DFT results

DFT-r2SCAN run on EuCdSn [P63mc] finished: mean Bader atomic volume of europium = 22.0 Å3, mean Bader atomic volume of cadmium = 26.0 Å3, mean Bader atomic volume of tin = 34.9 Å3
DFT-r2SCAN run on Zr3PdC [Cmcm] finished: shear modulus G = 68.7 GPa, Young's modulus = 179 GPa, Poisson ratio = 0.30, density = 7.35 g/cm^3, K = 149 GPa, universal anisotropy index A^U = 0.15
DFT-r2SCAN run on Ca2Pt4ZnAl3 [P-4m2] finished: 3d-projected local density of states at the Fermi level per eV per calcium atom = 0.34, 5d-projected local density of states at the Fermi level per eV per platinum atom = 0.17, 3d-projected local density of states at the Fermi level per eV per zinc atom = 0.010, 3p-projected local density of states at the Fermi level per eV per aluminum atom = 0.45
r²SCAN+U run on CaMnRuO6 [P312], at 300 K finished: median group velocity of heat-carrying phonons along the direction of highest thermal conductivity = 2.6 km s⁻¹, median τ of heat-carrying phonons along the κ_max direction = 5.6 ps
r²SCAN+U run on In3CrO6 [R-3] finished: ΔHf = -2.04 eV atom⁻¹
r²SCAN+rVV10 and r²SCAN run on Ga2Te5 [I4/m] finished: electron–LO-phonon coupling constant αe = 0.366, Eb (electron polaron) = 6.8 meV, effective mass of the electron polaron = 0.21 m0, mean energy of the longitudinal polar phonons = 19 meV
r²SCAN+rVV10 run on Sr2Ca3Sb4 [P21/c] finished: stiffness matrix element C46 = 4.1 GPa
r²SCAN+SOC run on CsMnAs [P4/nmm] finished: magnetocrystalline anisotropy constant = 0.47 MJ/m³, magnetic anisotropy ΔE = 0.25 meV per magnetic atom
r²SCAN+rVV10 run on (001) ThBi2 surface [P4/nmm], terminated by Bi over Th finished: surface energy = 0.76 J m-2
DFT-r2SCAN run on Sc4BiP3 [P63/mmc] finished: interband ε2 averaged over 800–2500 nm = 17
DFT-r2SCAN run on Sc4Mg3Zn [P4/mmm] finished: total magnetic moment per atom = 0.00 μB per atom
r²SCAN+U run on K5PuO5 [C2/c] finished: shortest Pu–O distance = 2.07 angstrom, shortest K–O distance = 2.60 angstrom
r²SCAN+rVV10 run on F-43m InSb(110) on Pnma MoO3(100) finished: work of separation W_sep = 0.26 J m-2, shortest interfacial contact distance = 2.06 angstrom, interfacial dipole shift = -2.09 eV
DFT-r2SCAN run on CaLaPdZn [Amm2] finished: ⟨q_Bader⟩(Ca) = 1.32 e, ⟨q_Bader⟩(La) = 1.28 e, ⟨q_Bader⟩(Pd) = -1.60 e, ⟨q_Bader⟩(Zn) = -1.00 e
DFT-r2SCAN run on LaFe2SiP [I4mm] finished: ħω_p = 2.19 eV, square root of the mean-square Fermi velocity = 2.82 ×10⁵ m/s, λ × ρ0 = 32.2 ×10⁻¹⁶ Ω m², minimum plasma energy ħω_p = 1.80 eV, ħω_p (max) = 2.81 eV, electrical resistivity times electron mean free path (ρ·λ) for transport along the best axis = 21.7 ×10⁻¹⁶ Ω m²
DFT-r2SCAN run on Zr3NbAl2 [P-3m1] finished: magnitude of the Al quadrupole coupling constant = 1.58 MHz, frequency of the uppermost Al NQR line = 0.475 MHz
r²SCAN+rVV10 run on CuSnSbSe3 [P21/m] finished: electron effective mass m* = 0.26 m0
r²SCAN+SOC run on Hf2Fe3Ga4 [Fmmm] finished: orbital magnetic moment of hafnium with spins along c = -0.020 μB
r²SCAN+U run on Cs5Ce2F12 [C2/m] finished: spin polarization P of the electric current = 100 %
PET-OMat-S (machine-learned potential) run on LiHfIrPb [F-43m] (remark: without LO-TO splitting) finished: maximum zone-center phonon frequency (no LO-TO splitting) = 340 cm⁻¹
DFT-r2SCAN run on La6PtZn5 [C2/m], neutral Zn monovacancy (next to 8 La, 2 Pt and 4 Zn), 36-atom cell, from the pure elements finished: defect formation enthalpy ΔHf = 0.92 eV
DFT-r2SCAN run on MgCuP [P63mc] finished: lowest ω_opt(Γ) (< 0 if imaginary) = 114.7 cm⁻¹, average lattice thermal conductivity at 300 K = 2.034 W/mK, κph(300 K) perpendicular to the c axis = 1.933 W/mK, κL along the c axis at 300 K = 2.237 W/mK, average lattice thermal conductivity of the isotopically pure crystal at 300 K = 2.044 W/mK [expt.: MgCuP (Pnma): thermal conductivity = 2.5 W/(m K) (polycrystal, 340 K, less the electrons' part, total conductivity less Wiedemann-Franz part)]
r²SCAN with HSE06 band edges run on BaSrAg2Te2F2 [P4mm], Ag monovacancy, in the growth that favours it most finished: charge-state 0 formation energy (EF at the VB maximum) = 0.85 eV, charge-state -1 formation energy (EF at the VB maximum) = 0.92 eV
HSE06+SOC run on Ca3VN3 [Cmcm], holes finished: Seebeck coefficient at 600 K and a carrier concentration of 1e+18 cm⁻³ = 778 μV K⁻¹, Seebeck coefficient at 600 K and a carrier concentration of 1e+19 cm⁻³ = 580 μV K⁻¹, Seebeck coefficient at 600 K and a carrier concentration of 1e+20 cm⁻³ = 381 μV K⁻¹, Seebeck coefficient at 600 K and a carrier concentration of 1e+21 cm⁻³ = 176 μV K⁻¹